Simulation summary

Measurements on GaAs (F-43m) at ambient pressure find a hole mass of 0.45 m_e (300 K), a shear modulus of 46.6 GPa, a Young's modulus of 116 GPa and a C11 of 118.1 GPa. Measurements on GaAs (cubic, F-43m) at ambient pressure find a C12 of 53.5 GPa (single crystal, 298 K).
Task: estimate the PBEsol result for zinc-blende GaAs in F-43m (at 2 GPa).
Answer: hole mass (harmonic mean over directions) 0.089 m_e, shear modulus (Hill average) 44.29 GPa, Young's modulus (Hill average) 111.9 GPa, elastic constant C11 119.0 GPa and elastic constant C12 58.62 GPa

Experimentally, unstrained ZnO (wurtzite, P63mc) has a hole mass of 0.59 m_e (single value).
Q: What does r2SCAN give for ZnO in F-43m (+2.4% uniaxial strain along [110])?
A: The hole mass (harmonic mean over directions) is 0.485 m_e, the energy relative to the unstrained cell is 2.339 meV/atom and the uniaxial stress, positive in tension is 2.521 GPa.

Q: What does PBEsol give for Ti2ZnCdO6 in R3 ((0001) in-plane biaxial strain of +1%, no out-of-plane cell relaxation) (remark: doubtful)?
A: The hole mass (harmonic mean over directions) is 1.826 m_e.

Q: What does PW91 give for ZnBaOSe in Pm ((001) in-plane biaxial strain of +3%, no out-of-plane cell relaxation) (remark: doubtful)?
A: The hole mass (harmonic mean over directions) is 0.756 m_e.

Task: estimate the r2SCAN+rVV10 result for HAlO2 in Pmn21 (+3% biaxial strain in the (001) plane, other dimensions held) (remark: doubtful).
Answer: hole mass (harmonic mean over directions) 1.903 m_e

Q: What does TPSS give for magnesite (MgCO3) in R-3c (+1% biaxial strain in the (0001) plane)?
A: The hole mass (harmonic mean over directions) is 3.125 m_e, the energy relative to the unstrained cell is 1.375 meV/atom and the mean in-plane stress, positive in tension is 2.709 GPa.

Task: estimate the r2SCAN result for MgSrO4 in P2_1/c.
Answer: hole mass (harmonic mean over directions) 2.492 m_e

In experiments on BaO (Fm-3m), the shear modulus is 36.7 GPa, the C11 is 126 GPa and the C12 is 48.1 GPa (single crystal, 293 K, ultrasonic).
Task: estimate the PBE result for NaCl-type BaO.
Answer: hole mass (harmonic mean over directions) 1.075 m_e, shear modulus (Hill average) 36.02 GPa, Young's modulus (Hill average) 92.13 GPa, elastic constant C11 118.2 GPa and elastic constant C12 45.13 GPa

Task: estimate the PBE result for ZnCdCl4 in C2/m (remark: doubtful).
Answer: hole mass (harmonic mean over directions) 1.408 m_e

Q: What does rev-vdW-DF2 give for Mo3WSe3Te5 in P3m1 (remark: doubtful)?
A: The hole mass (harmonic mean over directions) is 2.582 m_e.

Task: estimate the optB88-vdW result for Al8Se5S3 in Pm (+0.8% isotropic strain within the (001) plane).
Answer: hole mass (harmonic mean over directions) 0.476 m_e

Task: estimate the PBE+D4 result for Au2S in Pn-3m (at 2 GPa).
Answer: hole mass (harmonic mean over directions) 0.398 m_e

Task: estimate the WC result for rock-salt BaTe in Fm-3m (-1% isotropic strain within the (110) plane).
Answer: hole mass (harmonic mean over directions) 0.365 m_e

Task: estimate the PBE result for CsRbNa2H4O4 in Cm (remark: doubtful).
Answer: hole mass (harmonic mean over directions) 1.855 m_e

Task: estimate the PBE+D3(BJ) result for a two-dimensional crystal of SnGeS4 in P2/m (2L).
Answer: hole mass (harmonic mean over directions) 0.507 m_e

Q: What does PBE give for WMoPb2O8 in I-4 (under uniaxial strain of -2% in the [110] direction) (remark: doubtful)?
A: The hole mass (harmonic mean over directions) is 1.451 m_e.

Task: estimate the mBJ result for GaInB2N4 in I-4.
Answer: hole mass (harmonic mean over directions) 1.226 m_e

Q: What does LDA give for GaInSc10N12 in C2/m?
A: The hole mass (harmonic mean over directions) is 0.385 m_e.

Q: What does PBEsol give for Zn2SeTe in P2?
A: The hole mass (harmonic mean over directions) is 0.115 m_e.

Task: estimate the r2SCAN result for T2-Al2MgC2.
Answer: hole mass (harmonic mean over directions) 0.601 m_e

Q: What does WC give for AlAs?
A: The hole mass (harmonic mean over directions) is 0.231 m_e.

Q: What does PBE give for BiCd2Ba2AsF2 in P4mm (-1% isotropic strain within the (001) plane)?
A: The hole mass (harmonic mean over directions) is 0.246 m_e, the energy relative to the unstrained cell is 1.187 meV/atom and the mean in-plane stress, positive in tension is -0.745 GPa.

Q: What does LDA give for Sr2HfTiO6 in Amm2 (started as Amm2) (remark: doubtful)?
A: The hole mass (harmonic mean over directions) is 1.355 m_e.

Task: estimate the r2SCAN result for Ti2ZrPb3O9 in Cmmm (remark: doubtful).
Answer: hole mass (harmonic mean over directions) 0.514 m_e